crystal; space group; system; experiment; functional; result
NaTl-type LiZn; Fd-3m; -; a = 6.209 Å (B32 (NaTl type)); DFT-r2SCAN; "cell length a 6.086 angstrom; ρ 4.262 g/cc; average nearest-neighbor distance ⟨dNN⟩ 2.635 angstrom"
rock-salt HfN; Fm-3m; under biaxial strain of +3% in the (001) plane; unstrained HfN (Fm-3m): volume 11.53 Å³/atom (diffraction); DFT-PBE; V/N 12.2 Å³ per atom
BaAlBO4; Cm; -; -; DFT-r2SCAN; V/N 13.5 Å³ per atom
CdI2; R-3m; -; CdI2 (P3m1): volume 35.47 Å³/atom (diffraction); PET-MAD-S 1.6+D3(BJ) (machine-learned potential); V/N 35.6 Å³ per atom
LuCuSn; P6_3mc; -; -; DFT-PBE; net spin moment 0.00 μB per atom
Zr6P2O; C2/m; -; -; r²SCAN+rVV10; "current spin polarization (I_maj − I_min)/(I_maj + I_min) 0.0 %; root mean square Fermi velocity 3.27 10⁵ m/s; minimum plasma frequency over all directions 1.96 eV; ρλ 21.5 10⁻¹⁶ Ω m²; ρ × λ (best axis) 17.3 10⁻¹⁶ Ω m²; resistivity × electron MFP, worst axis 42.6 10⁻¹⁶ Ω m²"
BaMgPBr; P3m1; -; -; r²SCAN+rVV10; V/N 30.8 Å³ per atom
KSbTe; P4/nmm; -; -; r²SCAN+rVV10; net spin moment 0.00 μB per atom
GaSe; -; 2D slab, uniaxial Δa/a0 = +0.5%, with a the shortest lattice vector; -; HSE06@PBE; ionization potential 6.27 eV
Bi2Hg5Si4F36; P-3; -; -; HSE06+D3; "ρ 5.83 g/cc; energy relative to competing phases 1 meV per atom"
B1 SrS; -; +2.4% axial strain in the [111] direction; -; DFT-r2SCAN; reciprocal of the direction-averaged inverse hole effective mass 0.565 m₀
KSrAu2Sb2; P-6m2; -; -; r²SCAN+rVV10; V/N 29.6 Å³ per atom
CuScTe2; P3m1; -; -; DFT-r2SCAN; effective mass of electrons 0.60 m₀
antiperovskite Sr3SnO; Pm-3m; -; -; PET-OMAD-S (machine-learned potential); bulk elastic modulus 48 GPa
Cs2Au2Bi; P-3m1; -; -; DFT-r2SCAN; net spin moment 0.00 μB per atom
WMoS4; Pmmn; 2D slab, 1-layer slab; -; PBE+D3(BJ); energy of cleavage 0.54 J/m²